Computed values

compound  symmetry  functional  remark  result  experimental value
Zr2ZnAl3  P63/mmc  r2SCAN+rVV10  the magnetic order is undecided  max. atomic moment 0.15 μ_B; Js 0.05 T; absolute DOS spin polarization at EF 11 %; FM stabilisation energy against the most favourable competing order 0.0 meV per magnetic atom  -
Mn2O5Si  I41/a, No. 88  r²SCAN  -  max. atomic moment 3.22 μ_B; Js 0.00 T; FM stabilisation energy against the most favourable competing order -52 meV per magnetic atom  -
MnIBr3  P2/c  r2SCAN+U+rVV10  -  max. atomic moment 3.92 μ_B; Js 0.00 T; FM stabilisation energy against the most favourable competing order -8 meV per magnetic atom  -
Ba6Gd2Te3O18  Immm  r²SCAN  the magnetic order is undecided  max. atomic moment 6.83 μ_B; Js 0.00 T; FM stabilisation energy against the most favourable competing order 0.0 meV per magnetic atom  -
Sn6TiZn  Aea2, No. 41  r²SCAN  the magnetic order is undecided  max. atomic moment 0.59 μ_B; Js 0.00 T; absolute DOS spin polarization at EF 0.00 %; FM stabilisation energy against the most favourable competing order -1 meV per magnetic atom  -
BaCeCu3Gd11O24  P1, No. 1  HSE  the magnetic order is undecided  max. atomic moment 6.87 μ_B; Js 0.14 T; FM stabilisation energy against the most favourable competing order -2 meV per magnetic atom  -
Ba3SnN  P63/mmc  r²SCAN  -  max. atomic moment 0.42 μ_B; Js 0.06 T; absolute DOS spin polarization at EF 56 %; FM stabilisation energy against the most favourable competing order 7 meV per magnetic atom  -
SrFe2SiO5  P4/nmm  r2SCAN+U  -  max. atomic moment 3.39 μ_B; Js 0.00 T; FM stabilisation energy against the most favourable competing order -133 meV per magnetic atom  -
NiSc6S6  R-3  r²SCAN  the magnetic order is undecided  max. atomic moment 0.15 μ_B; Js 0.09 T; absolute DOS spin polarization at EF 84 %  -
Ba4IrO8  C2/m, No. 12  r²SCAN  -  max. atomic moment 1.15 μ_B; Js 0.00 T; FM stabilisation energy against the most favourable competing order -16 meV per magnetic atom  -
ZrFeAl4  P4/mmm  r²SCAN  the magnetic order is undecided  max. atomic moment 2.75 μ_B; Js 0.31 T; absolute DOS spin polarization at EF 38 %; FM stabilisation energy against the most favourable competing order 3 meV per magnetic atom  -
AlCo2V  Fm-3m, No. 225  r²SCAN  -  max. atomic moment 1.12 μ_B; Js 0.50 T; absolute DOS spin polarization at EF 100 %; FM stabilisation energy against the most favourable competing order 106 meV per magnetic atom  ordered moment = 0.92 μB (for Co), saturation moment per atom = 0.4875 μB
Ag2Fe2O5Zr  P1, No. 1  r2SCAN+U  -  max. atomic moment 3.95 μ_B; Js 0.03 T; absolute DOS spin polarization at EF 56 %; FM stabilisation energy against the most favourable competing order -61 meV per magnetic atom  -
FeO4V2  Fd-3m, No. 227  HSE06+D3  -  max. atomic moment 3.31 μ_B; Js 0.00 T; FM stabilisation energy against the most favourable competing order -43 meV per magnetic atom  saturation moment per atom = 0.279 μB (spinel)
B6Co4Fe3Ni16  F-43m, No. 216  r²SCAN  -  max. atomic moment 3.37 μ_B; Js 0.81 T; absolute DOS spin polarization at EF 22 %; FM stabilisation energy against the most favourable competing order 47 meV per magnetic atom  -
NiO3V  P-1, No. 2  r2SCAN+U  -  max. atomic moment 1.65 μ_B; Js 0.00 T; FM stabilisation energy against the most favourable competing order -31 meV per magnetic atom  -
CoLa2LiO6  P21/c, No. 14  r²SCAN  the magnetic order is undecided  max. atomic moment 1.40 μ_B; Js 0.21 T; FM stabilisation energy against the most favourable competing order 0.5 meV per magnetic atom  -
Al2Ge5Mg2Mn4Ni5O24  P1, No. 1  r²SCAN  -  max. atomic moment 3.93 μ_B; Js 0.00 T; FM stabilisation energy against the most favourable competing order -40.7 meV per magnetic atom  -
HfO12W4  I4/mmm, No. 139  r2SCAN+U  -  max. atomic moment 0.41 μ_B; Js 0.00 T; FM stabilisation energy against the most favourable competing order -33 meV per magnetic atom  -
CsCl-type GdCd  Pm-3m  r²SCAN  -  max. atomic moment 7.39 μ_B; Js 1.73 T; absolute DOS spin polarization at EF 0.00 %; FM stabilisation energy against the most favourable competing order 35 meV per magnetic atom  -
ZrNi4Sn  F-43m  r²SCAN  -  max. atomic moment 0.21 μ_B; Js 0.09 T; absolute DOS spin polarization at EF 24 %; FM stabilisation energy against the most favourable competing order 5 meV per magnetic atom  -
Au2Mn2O5  P-1, No. 2  r2SCAN+U  the magnetic order is undecided  max. atomic moment 3.39 μ_B; Js 0.66 T; absolute DOS spin polarization at EF 1 %; FM stabilisation energy against the most favourable competing order 0.0 meV per magnetic atom  -
Se5V  P-1, No. 2  r2SCAN+rVV10  the magnetic order is undecided  max. atomic moment 1.14 μ_B; Js 0.00 T; absolute DOS spin polarization at EF 0.00 %; FM stabilisation energy against the most favourable competing order -2 meV per magnetic atom  -
CuLiO2  R-3m, No. 166  r2SCAN+U  -  max. atomic moment 0.98 μ_B; Js 0.00 T; FM stabilisation energy against the most favourable competing order -11 meV per magnetic atom  -
Cs4Cu5Al3F24  C2/m  r2SCAN+U  the magnetic order is undecided  max. atomic moment 1.21 μ_B; Js 0.04 T; FM stabilisation energy against the most favourable competing order -10.3 meV per magnetic atom  -
Co3O6Pt  P2/m, No. 10  r²SCAN  -  max. atomic moment 2.52 μ_B; Js 0.12 T; FM stabilisation energy against the most favourable competing order -25 meV per magnetic atom  -
ThFe2Co3  Cmmm  r²SCAN  -  max. atomic moment 2.76 μ_B; Js 1.18 T; absolute DOS spin polarization at EF 61 %; FM stabilisation energy against the most favourable competing order 62 meV per magnetic atom  -
TcMn4Ge3  P-31m  r²SCAN  -  max. atomic moment 3.57 μ_B; Js 1.39 T; absolute DOS spin polarization at EF 7 %; FM stabilisation energy against the most favourable competing order 13 meV per magnetic atom  -
Nb2O3F3  F-43m  r²SCAN  the magnetic order is undecided  max. atomic moment 0.25 μ_B; Js 0.08 T; absolute DOS spin polarization at EF 100 %; FM stabilisation energy against the most favourable competing order 4 meV per magnetic atom  -
AlFe2  C2/m, No. 12  r²SCAN  -  max. atomic moment 2.66 μ_B; Js 1.55 T; absolute DOS spin polarization at EF 21 %; FM stabilisation energy against the most favourable competing order 62 meV per magnetic atom  -
NdCu3Fe4O12  Im-3  r2SCAN+U  4f moments left out  max. atomic moment 3.91 μ_B; Js 0.00 T; FM stabilisation energy against the most favourable competing order -192 meV per magnetic atom  -
Ruddlesden-Popper dicalcium manganate  I41/acd, No. 142  r2SCAN+U  -  max. atomic moment 2.49 μ_B; Js 0.00 T; FM stabilisation energy against the most favourable competing order -34 meV per magnetic atom  ordered moment = 2.6 μB (for Mn, 1.5 K, neutron powder diffraction)